First-principles data

PbMnCa (space group P4/nmm); DFT-r2SCAN; volume 26.0 Å³ per atom
L12 Al$_3$Lu (space group Pm$\bar{3}$m); DFT (LDA); volume 17.3 Å³ per atom
Cu$_2$BiYS$_4$ (space group P3m1); DFT-r2SCAN; volume 20.9 Å³ per atom
Na$_3$GdO$_4$ (space group P6$_3$/mmc); DFT-r2SCAN; volume 13.2 Å³ per atom
NbVCB (space group P3m1); AM05; volume 10.2 Å³ per atom
simple cubic elemental selenium; revPBE+D3(BJ); volume 21.3 Å³ per atom [expt.: Se (P21/c): volume = 28.47 Å³/atom (173 K, diffraction)]
AuNa$_2$As (space group Cmcm); r2SCAN+rVV10; volume 22.0 Å³ per atom
Cu2S (space group C2), no spin; DFT-r2SCAN; volume 16.3 Å³ per atom [expt.: Cu2S (P43212): volume = 15.02 Å³/atom (diffraction)]
wurtzite germanium carbide (space group P6$_3$mc), +2% (0001) biaxial strain; PET-OMAD-S+D3(BJ) (machine-learned potential); volume 12.1 Å³ per atom
rock-salt magnesium monoxide; DFT-PBE; volume 9.6 Å³ per atom [expt.: volume = 9.33 Å³/atom (298 K, diffraction)]
ZrNiH (space group Cmcm); r2SCAN+rVV10; volume 11.3 Å³ per atom [expt.: volume = 11.76 Å³/atom (diffraction)]
SnPb$_2$S$_2$Se (space group I4/mmm), +0.75% (001) biaxial strain; DFT (LDA); volume 25.1 Å³ per atom